Simulation summary

compound  space group  case  functional  remark  result  expt.
BaF₅Y  C2/c  n-type carriers  HSE06 + SOC  -  thermopower S with 1e+18 carriers/cm³ at 900 K -760 μV/K; thermopower S with 1e+19 carriers/cm³ at 900 K -562 μV/K; thermopower S with 1e+20 carriers/cm³ at 900 K -366 μV/K; thermopower S with 1e+21 carriers/cm³ at 900 K -184 μV/K  -
InScTe  P4/nmm  -  DFT (r2SCAN)  -  unit cell dimension a 4.636 Å; c 8.642 Å; calculated density 5.138 g/cm3; mean nearest-neighbor separation 3.093 Å; avg. distance from In to its 5 NNs 3.517 Å  -
B₄Ba₅F₂O₁₀  C2/c  n-type carriers  HSE06 + SOC  -  thermopower S with 1e+18 carriers/cm³ at 900 K -631 μV/K; thermopower S with 1e+19 carriers/cm³ at 900 K -434 μV/K; thermopower S with 1e+20 carriers/cm³ at 900 K -244 μV/K; thermopower S with 1e+21 carriers/cm³ at 900 K -76 μV/K  -
marcasite chromium diantimonide  -  -  PBE0  -  spin moment at the Cr site 3.42 Bohr magnetons  ordered moment = 1.94 μB (marcasite/loellingite type, for Cr, 4 K, neutron diffraction)
Ca₄GeN₄  P2₁/c  Sb-for-Ge substitution, growth conditions giving the lowest defect formation energy  r2SCAN with HSE06 band edges  further charges may be stable  defect formation energy at the valence band maximum (q = -1) 6.44 eV  -
C₁₆H₄F₁₀N₄  P-1  at a pressure of 4 GPa  r2SCAN+D3(BJ)  -  unit cell dimension a 4.562 Å; unit-cell edge length b 6.745 Å; c 10.09 Å; calculated density 2.377 g/cm3; mean nearest-neighbor separation 1.277 Å; d_min(H–first shell) 1.076 Å  C16H4F10N4 (P-1): a = 4.881, b = 7.116, c = 10.683 Å (single crystal, 100 K, single-crystal X-ray diffraction, on the paper's own axes)
Cr₃Fe₂S₈  R3m  -  DFT (PBEsol)  doubtful  calculated density 4.236 g/cm3; mean nearest-neighbor separation 2.225 Å; unit cell dimension a 6.714 Å; c 15.79 Å; first-shell ⟨d⟩ at the S site 2.301 Å  -
PtS₈Sn₃  R-3m  two-dimensional crystal, 1-layer-thick film  HSE06+D3  -  energy of cleavage 0.2 J m-2  -
MnS₅Zn₄  P3m1  -  r2SCAN and HSE06  -  ε∞ 5.11; lattice contribution to the permittivity ε_latt 2.97; n 2.26; optical anisotropy Δn 0.016; reflectance R (hν < Eg) 0.149; electronic polarizability volume 27.5 Å³ per formula unit  -
ordered PtS₁.₅Se₀.₅  -  Cl-for-S substitution (site 3 of 3) in a sheet, site fraction 1/18  DFT (r2SCAN)  -  substitution energy 0.8 eV  -
MgVS2  C2/m  -  PBEsol+SOC  -  magnetic moment per atom 0.0 μB/atom  -
Bi₄Si₃O₁₂ (bismuth orthosilicate)  I-43d  -  revTPSS  -  aggregate shear modulus 53.0 GPa; tensile modulus (isotropic) 124 GPa; isotropic transverse contraction ratio 0.169; elastic constant C11 138 GPa; elastic constant C12 24.5 GPa; elastic constant C13 24.5 GPa  -